Formula & Symmetry & System & Functional & Remark & Result & observed \\
\hline
Sr$_2$AcGaO$_5$ & I4/mcm, tetragonal & - & r²SCAN & - & minimum gallium–oxygen bond distance d$_{min}$ 1.83 Å; minimum strontium–oxygen bond distance d$_{min}$ 2.43 Å; minimum actinium–oxygen bond distance d$_{min}$ 2.83 Å & - \\
Y$_2$AgF$_7$ & R$\bar{3}$m, rhombohedral & p-type conduction & HSE06+SOC & The holes are so heavy that they may hop rather than move in bands, which the calculation assumes & S (900 K, doping 1e+18 cm⁻³) 840 μV/K; S (900 K, doping 1e+19 cm⁻³) 641 μV/K; S (900 K, doping 1e+20 cm⁻³) 443 μV/K; S (900 K, doping 1e+21 cm⁻³) 248 μV/K & - \\
TaTiHf4Si4 & P4/m & - & r²SCAN & - & density of electronic states g(E) within roughly 0.4 eV on either side of the Fermi level 0.567 states/eV per atom; max. Γ phonon freq. (computed cell) 446.0 1/cm & - \\
V(110) on CaO(110) (rock salt structure) & - & - & r2SCAN+rVV10 & this method failed a lab check: a work of adhesion's change between two substrates & work of separation 2.47 J m⁻²; work of adhesion W$_{ad}$ (at most 2γ_metal) 2.47 J m⁻²; Young contact angle θ$_Y$ 99 deg & - \\
tetragonal SiS$_2$ & - & V$_{\mathrm{S}}$ & DD-RSH-CAM & - & transition level ε(2+/0) measured from the VBM 1.60 eV; transition level ε(2+/0) measured down from the CBM 3.30 eV; acceptor ionization energy (0/-) 3.87 eV; transition level ε(0/-) measured down from the CBM 1.04 eV; transition level ε(-/2-) measured from the VBM 4.11 eV; transition level ε(-/2-) measured down from the CBM 0.80 eV & - \\
ordered MgS$_{0.2}$Se$_{0.2}$Te$_{0.6}$ & R3m, rhombohedral & - & GGA-PBEsol & - & lowest zone-center optical phonon frequency (negative if imaginary) 26.38 1/cm & - \\
YAlO$_3$ & R$\bar{3}$c, rhombohedral & - & HSE & - & theoretical bandgap 6.75 eV & - \\
Sc2IrPtIn4 & Amm2 & - & r²SCAN & - & CIE 1976 lightness 79; colour parameter a* 1; b* value 2; chroma in the CIE L*a*b* colour space 2 & - \\
Y$_2$SnSe$_4$ & C2/m, monoclinic & free carriers (electrons) & r2SCAN+SOC & The undoped crystal's own electrons and holes change the coefficient by 10 μV/K or more up to 10¹⁸ per cm³ at 900 K, and the second set's often at heavier doping and lower temperature too. Those values hang on the gap, and on giving electrons and holes the same relaxation time. r2SCAN usually makes a gap too narrow. HSE06 gives these bands a gap of 1.20 eV & S (300 K, doping 1e+18 cm⁻³) -546 μV/K; S (300 K, doping 1e+19 cm⁻³) -349 μV/K; S (300 K, doping 1e+20 cm⁻³) -164 μV/K; S (300 K, doping 1e+21 cm⁻³) -38 μV/K & - \\
VTc$_6$C & R$\bar{3}$, rhombohedral & - & r²SCAN & - & modulus of rigidity (G) 95 GPa; elastic modulus 257 GPa & - \\
GaSe & C2/m, monoclinic & - & r2SCAN+rVV10 & - & B$_0$ 24 GPa & GaSe (P-6m2): bulk modulus 35.5 GPa (synchrotron X-ray diffraction in a diamond anvil cell) \\
Ga$_{0.5}$Al$_{0.5}$P/In$_{0.125}$Al$_{0.25}$Ga$_{0.625}$P heterostructure on a (110) GaP substrate & - & - & HSE06+SOC & - & electron barrier from Ga0.5Al0.5P into In0.125Al0.25Ga0.625P 0.066 eV; hole barrier from Ga0.5Al0.5P into In0.125Al0.25Ga0.625P -0.245 eV; theoretical band gap of Ga0.5Al0.5P 2.200 eV; theoretical band gap of In$_{0.125}$Al$_{0.25}$Ga$_{0.625}$P 2.021 eV & - \\
CuPt-ordered Ga$_{0.5}$Al$_{0.5}$As & - & Mg$_{\mathrm{Al}}$ & r2SCAN with HSE06 band edges & - & acceptor ionization energy (0/-) 0.04 eV; transition level ε(0/-) measured down from the CBM 1.67 eV & - \\
Fe$_3$AlGe$_2$ & P6/mmm, hexagonal & nonmagnetic calculation & r²SCAN & - & average volume per atom 13.8 Å³/atom & - \\
RhAlBr6 & C2 & - & mBEEF & doubtful & electron effective mass m* 3.27 mₑ & - \\
EuSbO$_4$ & P2$_1$/c, monoclinic & at 600 kelvin & r²SCAN & - & lattice thermal conductivity κ$_L$ in the a direction 2.0 W/mK; b-direction phonon thermal conductivity k$_{ph}$ 3.2 W/mK; lattice thermal conductivity along the c axis 3.4 W/mK & - \\
HfSnSe2Te2 & Pm & - & r2SCAN+D3(BJ) & - & average volume per atom 29.4 Å³/atom & - \\
Zr$_2$Ru$_5$GaB$_2$ & P4/mbm, tetragonal & - & r²SCAN & - & Bader volume averaged over Zr sites 12.2 Å3; Bader volume averaged over Ru sites 16.2 Å3; Bader volume averaged over Ga sites 12.3 Å3; Bader volume averaged over B sites 7.7 Å3 & - \\
LaPd$_2$In$_2$ & P2$_1$/m, monoclinic & - & r²SCAN & - & intraband plasma frequency 3.73 eV; root-mean-square Fermi velocity 4.90 ×10⁵ m/s; ρ$_{0λ}$ product 18.3 ×10⁻¹⁶ Ω m²; smallest intraband plasma frequency 2.80 eV; highest plasma frequency ω$_p$ in any direction 4.44 eV; ρλ product along the best axis 13.0 ×10⁻¹⁶ Ω m² & - \\
BaAlCl$_5$ & C2/c, monoclinic & - & r2SCAN+rVV10 shifted to the HSE06 gap & - & absorption threshold for vertical transitions at α = 1 μm⁻¹ 6.29 eV; theoretical optical absorption onset relative to E$_g$ 0.23 eV; absorption threshold for vertical transitions at α = 10 μm⁻¹ 7.02 eV; absorption coefficient at 589 nm from direct transitions 0.00 per μm; ideal solar cell efficiency for a 0.5 μm thick absorber with direct absorption only 0.0 % & - \\
Ta2NbMo3 & P4/mmm & - & PET-OMat-S (machine-learned potential) & - & elastic constant C$_{44}$ 41.39 GPa; VRH Poisson's ratio 0.378; polycrystalline longitudinal sound velocity 4.929 km s⁻¹; polycrystalline shear wave velocity 2.185 km s⁻¹; Debye temperature from elastic wave velocities 286.3 K & - \\
LaSi2 & C2/m & - & r²SCAN & - & La 5d partial density of states at the Fermi level per eV per La atom 0.36; La 4f partial density of states at the Fermi level per eV per La atom 0.056; Si 3p partial density of states at the Fermi level per eV per Si atom 0.095 & - \\
ScMgRh$_4$In$_2$ & P4/mmm, tetragonal & - & r²SCAN & - & 450 nm reflectance 49 %; 550 nm reflectance 49 %; 633 nm reflectance 56 %; 650 nm reflectance 56 % & - \\
MgPb3S2Se2 & R3m & Sb substituting for Pb (next to 6 S), 1 in 12 & GGA-PBEsol & - & substitution energy E$_{sub}$ 1.31 eV & - \\